First-principles data

With DFT (r2SCAN), we obtain for barium zirconate in #194 a volume per atom of 15.9 Å^3/atom. Experiment gives BaZrO3 (Pm-3m) a volume of 14.73 Å³/atom (diffraction). Calculations on SnLu2Te4 in #91 with r2SCAN+rVV10 yield a calculated smallest direct gap of 1.63 eV. Calculations on Be2BaN2 in #140 with diffusion Monte Carlo on cohesion (with LDA's fixed nodes) yield an E_coh (DMC) of 4.79 eV/atom. With DFT (r2SCAN), we obtain for Lu(BF4)F2 in P-42m a net spin moment of 0.00 μB per atom. With r2SCAN+rVV10, averaged at 300 K, we obtain for TlInS2 in P63/mmc an avg. m_h* of 0.40 mₑ. Calculations on NiW3B3 in #63 with r2SCAN+rVV10 yield a volume per atom of 10.2 Å^3/atom. With DFT (PBE), we obtain for SnScBa in #139 (face: (0 0 1)) a Wulff-averaged surface energy of 0.42 J/m², a dominant facet family's share of the equilibrium crystal shape (ECS) area of 57 %, a flatness of the Wulff construction of 3.01, an elongation of the Wulff shape of 1, an equilibrium morphology sphericity of 0.75 and a formation energy of a 5 nm nanoparticle of -0.422 eV/atom. With HSE06@PBE, we obtain for the (11-20) barium sulfide surface in #194 (6.6 Å slab) a surface ionization energy of 4.51 eV. As measured, BaS (cubic, Fm-3m) has a surface ionisation energy of 4.9 eV (298 K, photoelectric threshold). Calculations on SnMgS3 in #148 with r2SCAN+rVV10 yield a highest zone-centre vibrational wavenumber excluding the longitudinal-optical (LO) shift of 359 1/cm, a Raman shift of the most intense peak of 336 1/cm, a differential Raman cross-section per unit volume of the most intense peak above 50 cm⁻¹ of 4997.9 10⁻⁹ per cm and steradian, a total Raman scattering efficiency above 50 cm⁻¹ (excluding LO modes) of 6642.8 10⁻⁹ per cm and steradian and an integrated intensity of the strongest Raman peak relative to the total above 50 cm⁻¹ (LO modes excluded) of 75 %. With MS2, we obtain for wurtzite magnesium selenide in #186 a volume per atom of 26.2 Å^3/atom. Calculations on epsilon-titanium hydride in #139 (at 12 GPa) with DFT-LDA yield an elastic tensor component C13 of 171.1 GPa, an elastic tensor component C33 of 227.5 GPa, an elastic tensor component C44 of 35.03 GPa, a ν (Hill average) of 0.409, a longitudinal wave velocity of the polycrystalline aggregate of 7.704 km/s and an isotropic aggregate V_S of 3.027 km/s. Calculations on B1 magnesium sulfide (uniaxial strain ∥ [110]: +3%) with DFT (PBEsol) yield a volume per atom of 17.7 Å^3/atom. In experiments on unstrained MgS (Fm-3m), the volume is 17.61 Å³/atom (diffraction). Calculations on Si2S3 in #162 with DFT (r2SCAN) yield a volumetric mass density of 2.09 g/cm³, an energy above the lowest-energy combination of other phases of 34 meV/atom and a cohesive energy per atom of 4.29 eV/atom. Calculations on AlLiNa2F6 in #15 with r2SCAN+rVV10 yield a ΔE_f of -3.43 eV/atom. Calculations on La2PdGe6 in Cm with DFT (r2SCAN) yield a volume per atom of 22.3 Å^3/atom. Calculations on CdZr8Sc in #11 with DFT (r2SCAN) yield a ΔE_f of -0.02 eV/atom. Calculations on Pb3Pd5Rb in #123 with DFT (r2SCAN) yield a volumetric mass density of 9.73 g/cm³, an energy above the lowest-energy combination of other phases of 14 meV/atom, a cohesive energy per atom of 3.61 eV/atom and a DOS(E_F) of 0.22 per eV per atom. With HSE06+D3, we obtain for WMoTe4 in P-6m2 a volume per atom of 25.5 Å^3/atom. With DFT (PBE), we obtain for NbVCN in P3m1 a density of states within about 0.2 eV of the Fermi energy of 0.684 states/eV per atom and an average band velocity magnitude at E_F of 2.743 10⁵ m/s. With PBEsol+DMFT at 1200 K with a fixed double counting, we obtain for Al4Co8Fe3Ti in #221 (double counting: fixed, kelvin: 1200) a magnetic-ion character at the poorer band edge in DMFT, set to 0 if gapless or if a wide band determines the gap of 0.0 %. Calculations on TaSi3C4 in #156 with PET-OMAD-S (machine-learned potential) yield a volume per atom of 11.3 Å^3/atom. Calculations on TiWCSi in #25 with PET-OMat-S (machine-learned potential) yield a frequency of the lowest Γ-point optical mode (negative values denote imaginary frequencies) of 116.3 1/cm. With DFT (r2SCAN), we obtain for ordered Rb0.5Na0.5N3 in #12 a net spin moment of 0.00 μB per atom. Calculations on a 2D slab of MoSSe with DFT (r2SCAN) yield a length of lattice vector a of 3.251 Å, a lattice constant b of 5.625 Å, a nearest-neighbor distance averaged over all atoms of 2.445 Å, a thickness t measured between outermost atomic centres of 3.345 Å, a shortest bond length from Se to its first coordination sphere of 2.527 Å and a largest Se–ligand distance in the first coordination shell of 2.535 Å. Calculations on PbCaSr in #62 with r2SCAN+rVV10 yield a ΔE_f of -0.76 eV/atom. Calculations on BiAgNa2 in #216 (nonmagnetic calculation) with DFT (r2SCAN) yield a volume per atom of 23.6 Å^3/atom. With PBEsol, we obtain for SiC: 4H-SiC with 4 C and 1 H added, structure 6191be a relative energy (starting structure = 0) of -6.71 eV. With DFT (r2SCAN), we obtain for defect chalcopyrite Al2CdTe4 in #82 a volumetric mass density of 4.86 g/cm³, an energy above the lowest-energy combination of other phases of -22 meV/atom and a cohesive energy per atom of 3.06 eV/atom. Measurements on it find a density of 5.1 g/cm³ (defect chalcopyrite (uncertain)). Calculations on rutile germanium dioxide with PW91 yield a calculated lowest direct bandgap of 1.548 eV. As measured, it has an optical gap of 5.35 eV (rutile, direct-allowed transition). Calculations on cassiterite (tin dioxide) with PET-MAD-S 1.6 (machine-learned potential) yield a volume per atom of 12.1 Å^3/atom. When it is measured, the volume is 11.91 Å³/atom (diffraction). Calculations on InSbSi2Te6 in #146 with r2SCAN+rVV10 yield a volumetric mass density of 5.54 g/cm³ and a cohesive energy per atom of 3.23 eV/atom. Calculations on RuAcSi3 in #107 with DFT (r2SCAN) yield a volumetric mass density of 7.19 g/cm³, an energy above the lowest-energy combination of other phases of 23 meV/atom, a cohesive energy per atom of 5.41 eV/atom and a DOS(E_F) of 0.38 per eV per atom.